In the lab, TiSe2 (P-3m1) shows a C11 of 120 GPa and a C12 of 42 GPa (trigonal, single crystal, inelastic neutron scattering). revTPSS gives 1T-TiSe2 (space group P-3m1) an isotropic shear modulus of 22.6 GPa, an isotropic Young's modulus of 52.9 GPa, an isotropic Poisson's ratio of 0.171, an elastic constant C11 of 109 GPa, an elastic constant C12 of 21.0 GPa and an elastic constant C13 of 6.5 GPa.
r2SCAN+rVV10 gives NdSeCl (space group Pnma) (remark: 4f levels left out) an energy above hull of 35 meV/atom and a density of 5.01 g/cm³.
PET-OMat-S (machine-learned potential) predicts that AgCdGaTe3 (space group Cc) has a volume of 33.3 Å³ per atom.
r2SCANh predicts that Cs3In5Si4O14 (space group P-6m2) has a volume of 15.3 Å³ per atom.
r2SCAN+rVV10 predicts that SrRhBi (space group P2_1/c) has an electrons per atom (filled shells, Rh 4d) of 8.7, a band centre from the Fermi level (filled shells, Rh 4d) of -2.06 eV, an electrons per atom (filled shells, Bi 6s) of 1.7, a band centre from the Fermi level (filled shells, Bi 6s) of -11.37 eV, an electrons per atom (filled shells, Bi 6p) of 3.8 and a band centre from the Fermi level (filled shells, Bi 6p) of -3.09 eV.
r2SCAN+U gives YTi(PO4)2 (space group C2) an energy above hull of 44 meV/atom and a density of 3.76 g/cm³.
r2SCAN+rVV10 with HSE06 band edges gives P-43m Cu3TaSe4(110) on Pnma GeSe(001) a valence offset (film less substrate) of -0.30 eV and a conduction offset (film less substrate) of 0.76 eV.
r²SCAN gives Li2BeCl4 (space group Pnma) an electron Frohlich coupling of 2.86, an electron polaron binding of 140 meV, an electron polaron mass of 0.90 m_e, a hole Frohlich coupling of 5.67 and a mean longitudinal polar phonon of 47 meV.